Simulation summary

r2SCAN meta-GGA run on hexagonal CaPtAs (P-6m2, hexagonal) finished: E_hull = 19 meV per atom, atomisation energy per atom = 4.68 eV per atom, Fermi-level density of states = 0.52 per eV per atom, bare electronic specific heat coefficient γ = 3.72 mJ/(mol K²), crystallographic density Dx = 8.03 g/cm3, formation energy per atom including spin-orbit coupling = -1.115 eV per atom [expt.: CaPtAs (I41md): Sommerfeld coefficient 3.99 mJ/(mol K²) (from the normal-state heat capacity, on a polycrystal and a single crystal)]
r²SCAN+U run on Ag2NiRhO4 (P2/m) finished: E_hull = 0.0 meV per atom, Fermi-level density of states = 0.40 per eV per atom, bare electronic specific heat coefficient γ = 7.52 mJ/(mol K²), crystallographic density Dx = 7.46 g/cm3
r2SCAN meta-GGA run on tetragonal Ca2EuCu2O4Cl2 (I4/mmm, tetragonal) finished: E_hull = 28 meV per atom, atomisation energy per atom = 4.80 eV per atom, Fermi-level density of states = 0.59 per eV per atom, bare electronic specific heat coefficient γ = 15.2 mJ/(mol K²), crystallographic density Dx = 5.06 g/cm3
r2SCAN meta-GGA run on rhombohedral ScWC2 (R-3m, rhombohedral) finished: E_hull = 0.0 meV per atom, atomisation energy per atom = 7.28 eV per atom, Fermi-level density of states = 0.40 per eV per atom, bare electronic specific heat coefficient γ = 3.80 mJ/(mol K²), crystallographic density Dx = 9.46 g/cm3, formation energy per atom including spin-orbit coupling = -0.459 eV per atom